- RaAl₂Sn₂ (space group I4/mmm): r2SCAN energy above hull 65 meV/atom, cohesive energy 3.34 eV/atom, states at Fermi level 0.31 per eV per atom, unenhanced Sommerfeld coefficient 3.65 mJ/(mol K²), density 5.79 g/cm³, formation energy with spin-orbit coupling -0.306 eV/atom
- ScCoAl₅ (space group P4/mmm): r2SCAN energy above hull 0.0 meV/atom, cohesive energy 4.29 eV/atom, states at Fermi level 0.30 per eV per atom, unenhanced Sommerfeld coefficient 4.97 mJ/(mol K²), density 3.55 g/cm³
- Ta₅W₄Mo (space group P4/mmm): r2SCAN energy above hull 10 meV/atom, cohesive energy 7.85 eV/atom, states at Fermi level 0.74 per eV per atom, unenhanced Sommerfeld coefficient 17.6 mJ/(mol K²), density 17.19 g/cm³, formation energy with spin-orbit coupling -0.118 eV/atom
- trinickel diborate (Ni₃(BO₃)₂) (space group Pnnm): r2SCAN+U isochoric heat capacity (50 K) 14 J/(mol K), isochoric heat capacity (100 K) 60 J/(mol K), isochoric heat capacity (200 K) 135 J/(mol K), isochoric heat capacity (298 K) 178 J/(mol K), isochoric heat capacity (600 K) 235 J/(mol K), isochoric heat capacity (1000 K) 258 J/(mol K)
- iron orthotantalate (FeTaO₄) (space group Cmmm): a learned potential, harmonic, at constant volume, on a structure that the potential relaxed and DFT didn't harmonic heat capacity at 298 K by a learned potential 112.8 J/(mol K)
- Ti₄NiGa₃ (space group Pmm2): r2SCAN energy above hull 96 meV/atom, cohesive energy 4.43 eV/atom, states at Fermi level 0.73 per eV per atom, unenhanced Sommerfeld coefficient 13.76 mJ/(mol K²), density 6.20 g/cm³
- Sc2Co3Ga (space group P63/mmc), (10-10) surface, 4.3 Å film: PBEsol+DMFT electronic heat capacity coefficient γ 62.04 mJ/(mol K²)
- RuRh₃ (space group Pmmm): PET-OMAD-S (machine-learned potential) lowest optical phonon at the zone centre (negative if imaginary) 155.8 cm⁻¹, mean linear thermal expansion coefficient at 300 K 7.962 10⁻⁶/K, mean Grüneisen parameter at 300 K 2.381, heat capacity at constant pressure at 300 K 95.16 J/(mol K), entropy at 298.15 K 118.76 J/(mol K)
- Co₂Pt₃Cu (space group P4/mmm): PBEsol+DMFT electronic heat capacity coefficient γ 87.84 mJ/(mol K²)
- SrZn₂GaGe (space group I4mm): r2SCAN energy above hull 0.0 meV/atom, cohesive energy 2.74 eV/atom, states at Fermi level 0.23 per eV per atom, unenhanced Sommerfeld coefficient 2.75 mJ/(mol K²), density 5.98 g/cm³
- Ca₂Au₃Ga₂ (space group Cmcm): r2SCAN energy above hull 17 meV/atom, cohesive energy 3.58 eV/atom, states at Fermi level 0.35 per eV per atom, unenhanced Sommerfeld coefficient 5.74 mJ/(mol K²), density 8.98 g/cm³, formation energy with spin-orbit coupling -0.723 eV/atom
- VNi12Cu3 (space group P4/mmm): r2SCAN energy above hull 37 meV/atom, cohesive energy 4.53 eV/atom, states at Fermi level 0.85 per eV per atom, unenhanced Sommerfeld coefficient 32.2 mJ/(mol K²), density 9.15 g/cm³
- TiAu₅ (space group Cmmm): PBEsol+DMFT electronic heat capacity coefficient γ 19.566 mJ/(mol K²)
- Mo5Cr (space group Cmmm): r2SCAN energy above hull 85 meV/atom, cohesive energy 5.19 eV/atom, states at Fermi level 0.50 per eV per atom, unenhanced Sommerfeld coefficient 7.14 mJ/(mol K²), density 9.77 g/cm³
- Fe₆₇Zr₂₀Co₁₃ glass (at.%): r2SCAN (remark: a learned potential made the glass) vibrational entropy at 300 K 3.80 k_B per atom, zero-point energy 33.7 meV/atom
- alpha-dimanganese silicate (Mn2SiO4): r2SCAN+U isochoric heat capacity (50 K) 17.5 J/(mol K), isochoric heat capacity (100 K) 53.2 J/(mol K), isochoric heat capacity (200 K) 100.8 J/(mol K), isochoric heat capacity (298 K) 126.7 J/(mol K), isochoric heat capacity (600 K) 158.2 J/(mol K), isochoric heat capacity (1000 K) 168.0 J/(mol K); vs expt.: heat capacity = 129.9 J/(mol K) (298.15 K, evaluated table of thermochemical data)
- CrV₂O₆ (space group P4₂/mnm): r2SCAN+U energy above hull 43 meV/atom, states at Fermi level 0.08 per eV per atom, unenhanced Sommerfeld coefficient 1.80 mJ/(mol K²), density 4.72 g/cm³
- Ca3Bi2O (space group Cmcm): r2SCAN+rVV10 energy above hull 38 meV/atom, cohesive energy 4.12 eV/atom, states at Fermi level 0.13 per eV per atom, unenhanced Sommerfeld coefficient 1.80 mJ/(mol K²), density 5.83 g/cm³, formation energy with spin-orbit coupling -1.678 eV/atom
- W3MoN4 (space group Pm): PBEsol+DMFT electronic heat capacity coefficient γ 14.832 mJ/(mol K²)
- Sr₂Au₆Ga (space group Fm-3m): r2SCAN energy above hull 43 meV/atom, cohesive energy 3.58 eV/atom, states at Fermi level 0.27 per eV per atom, unenhanced Sommerfeld coefficient 5.76 mJ/(mol K²), density 11.77 g/cm³, formation energy with spin-orbit coupling -0.565 eV/atom
- Rb₂AgNbSe₄ (space group Fddd): r2SCAN+rVV10 vibrational entropy (50 K) 78.4 J/(mol K), vibrational entropy (100 K) 168.0 J/(mol K), vibrational entropy (200 K) 285.6 J/(mol K), vibrational entropy (298 K) 360.0 J/(mol K), vibrational entropy (600 K) 496.8 J/(mol K), vibrational entropy (1000 K) 597.6 J/(mol K)
- FeAlN2 (space group P-4m2): r2SCAN, quasi-harmonic to first order, at constant pressure, with the electrons' part, if any heat capacity at constant pressure at 300 K by r2SCAN 67.6 J/(mol K)
- NaCeIn₄S₈ (space group R3m): r2SCAN+rVV10 energy above hull 90 meV/atom, cohesive energy 3.99 eV/atom, states at Fermi level 0.25 per eV per atom, unenhanced Sommerfeld coefficient 8.3 mJ/(mol K²), density 4.25 g/cm³
- SnHfV₂S₈ (space group P2/m), on the lattice of SnHfNb2S8: PBEsol+DMFT electronic heat capacity coefficient γ 73.01 mJ/(mol K²)
- Zr2Pd2GaSb (space group I-42d): r2SCAN vibrational entropy (50 K) 16.8 J/(mol K), vibrational entropy (100 K) 66.0 J/(mol K), vibrational entropy (200 K) 148.8 J/(mol K), vibrational entropy (298 K) 204.0 J/(mol K), vibrational entropy (600 K) 305.4 J/(mol K), vibrational entropy (1000 K) 381.6 J/(mol K)
- MgO2 (space group I4/mcm): r2SCAN, harmonic, at constant volume harmonic heat capacity at 298 K by r2SCAN 53.7 J/(mol K)
- Y8GeP3S4 (space group R-3m): r2SCAN energy above hull 7 meV/atom, cohesive energy 5.71 eV/atom, states at Fermi level 0.29 per eV per atom, unenhanced Sommerfeld coefficient 10.7 mJ/(mol K²), density 4.65 g/cm³
- Mg2ScSe3 (space group C2/m): r2SCAN energy above hull 93 meV/atom, cohesive energy 4.01 eV/atom, states at Fermi level 0.16 per eV per atom, unenhanced Sommerfeld coefficient 2.22 mJ/(mol K²), density 4.38 g/cm³
- ZnNbO₃F (space group C2/m): r2SCAN vibrational entropy (50 K) 8.4 J/(mol K), vibrational entropy (100 K) 31.8 J/(mol K), vibrational entropy (200 K) 84.0 J/(mol K), vibrational entropy (298 K) 126.6 J/(mol K), vibrational entropy (600 K) 217.2 J/(mol K), vibrational entropy (1000 K) 290.4 J/(mol K)
- ScAlCO (space group R-3m): r2SCAN isochoric heat capacity (50 K) 4.8 J/(mol K), isochoric heat capacity (100 K) 19.6 J/(mol K), isochoric heat capacity (200 K) 51.6 J/(mol K), isochoric heat capacity (298 K) 70.8 J/(mol K), isochoric heat capacity (600 K) 90.8 J/(mol K), isochoric heat capacity (1000 K) 96.4 J/(mol K)
- BaSrCu₃O₅ (space group Amm2): PBEsol+DMFT electronic heat capacity coefficient γ 11.11 mJ/(mol K²)
- Ni₂BC (space group Pm): PBEsol+DMFT electronic heat capacity coefficient γ 5.812 mJ/(mol K²)